Within hybrid DFT (HSE06), In3Ga4P4As3 in R3m (remark: doubtful: the cell may not be fully relaxed) is found to have a theoretical bandgap energy of 0.97 eV.
Within DFT (r2SCAN), YScMnNiIr in P2/c (no spin) is found to have a theoretical bandgap energy of 0.00 eV.
Within HSE03+SOC, GaZnLa in Imm2, #44 is found to have a theoretical bandgap energy of 0.00 eV.
Zn<sub>2</sub>ScLa in Fm-3m, #225 was studied in HISS, where its theoretical bandgap energy equals 0.00 eV.
Within DFT (LDA), Ga<sub>2</sub>Al<sub>4</sub>FeSc<sub>2</sub> in I4/mmm, #139 (in the Sc<sub>2</sub>FeAl<sub>4</sub>Si<sub>2</sub> lattice) is found to have a theoretical bandgap energy of 0.00 eV.
Within DFT (r2SCAN), ReRbF<sub>8</sub> in P4/nmm, #129 is found to have a theoretical bandgap energy of 2.24 eV.
Within hybrid DFT (HSE06), Pt<sub>7</sub>Ta in Fm-3m, #225 is found to have a theoretical bandgap energy of 0.00 eV.
Ni<sub>2</sub>Te in Cmcm, #63 was studied in HSE03, where its theoretical bandgap energy equals 0.00 eV.
Within DFT (r2SCAN), BaRh2Sn3 in Cmcm is found to have a theoretical bandgap energy of 0.00 eV.
Nb<sub>3</sub>CrBa<sub>4</sub>O<sub>12</sub> in Im-3m, #229 was studied in hybrid DFT (HSE06), where its theoretical bandgap energy equals 0.00 eV.
Within r²SCAN+rVV10, SrS<sub>2</sub> in Pa-3, #205 is found to have a theoretical bandgap energy of 2.75 eV. As measured, SrS2 (C2/c) has a band gap of 2.47 eV (nanostructure, diffuse reflectance).
Ruddlesden-Popper Mn<sub>2</sub>Gd<sub>2</sub>BaO<sub>7</sub> in P4<sub>2</sub>/mnm, #136 was studied in hybrid DFT (HSE06), where its theoretical bandgap energy equals 0.00 eV.
orthorhombic CuGeO3 in Pmma (-0.5% biaxial strain in the (001) plane) was studied in HSE06+D3(BJ) (remark: not the ground state), where its theoretical bandgap energy equals 3.42 eV. In experiments on unstrained CuGeO3 (Pmma), the optical gap is 3.5 eV (roughly, at an unstated temperature, from the absorption edge).
AlCu<sub>2</sub>BSe<sub>4</sub> in I-4, #82 was studied in DD-r²SCANH, where its theoretical bandgap energy equals 2.75 eV.
Os2Si3 in Pbcn was studied in BEEF-vdW, where its theoretical bandgap energy equals 0.86 eV. Experiment gives Os2Si3 (Pbcn) a band gap of 2.3 eV (Ru2Si3 type, orthorhombic, 300 K, direct).
HfKPS<sub>5</sub> in C2/m, #12 was studied in hybrid DFT (HSE06), where its theoretical bandgap energy equals 2.95 eV.
LaAgSb2O5 in P-1 was studied in r²SCAN+rVV10, where its theoretical bandgap energy equals 2.38 eV.
Within hybrid DFT (HSE06), SnInNaO<sub>4</sub> in Pmc2<sub>1</sub>, #26 is found to have a theoretical bandgap energy of 3.41 eV.
SnGeSi<sub>2</sub>C<sub>2</sub> in Pmm2, #25 ((2+2) SL) was studied in DFT (r2SCAN), where its theoretical bandgap energy equals 0.00 eV.
Within CAM-B3LYP, GeAs2Te4 in R-3m is found to have a theoretical bandgap energy of 1.86 eV.
Within hybrid DFT (HSE06), Sc2ZrN2 in Immm is found to have a theoretical bandgap energy of 0.00 eV.
C<sub>12</sub>H<sub>16</sub>Cl<sub>2</sub>CuN<sub>4</sub>O<sub>2</sub> in P-1, #2 was studied in r²SCAN+D3(BJ), where its theoretical bandgap energy equals 1.27 eV.
Within hybrid DFT (HSE06), Ca2MgWO6 in C2/m is found to have a theoretical bandgap energy of 4.68 eV.
BiLa<sub>2</sub>AsO<sub>4</sub>Te<sub>2</sub> in Amm2, #38 was studied in HSE12, where its theoretical bandgap energy equals 0.96 eV.
Within hybrid DFT (HSE06), the (100) surface of VCaAs<sub>2</sub>O<sub>8</sub> in C2/m, #12 (film 8.0 angstroms in thickness) is found to have a theoretical bandgap energy of 1.89 eV.
Within hybrid DFT (HSE06), MoInO4 in C2/c is found to have a theoretical bandgap energy of 0.00 eV.
Within hybrid DFT (HSE06), the (11-20) surface of RuTlTeO6 in P312 (7.9 Å film) (remark: doubtful) is found to have a theoretical bandgap energy of 0.41 eV.
HfZr2Cu in P4/mmm was studied in DFT (r2SCAN), where its theoretical bandgap energy equals 0.00 eV.
VAgFr<sub>2</sub>Se<sub>4</sub> in Fddd, #70 was studied in hybrid DFT (HSE06), where its theoretical bandgap energy equals 2.00 eV.
stannite Cu2CdSnSe4 in I-42m (-3% uniaxial strain along [100]) was studied in vdW-DF, where its theoretical bandgap energy equals 0.00 eV. Experiment gives unstrained Cu2CdSnSe4 (tetragonal, I-42m) a band gap of 0.96 eV.
Within hybrid DFT (HSE06), NpScLi<sub>2</sub>O<sub>6</sub> in R3, #146 is found to have a theoretical bandgap energy of 2.92 eV.
Within hybrid DFT (HSE06), Sr2RuO5 in P21/c is found to have a theoretical bandgap energy of 2.61 eV.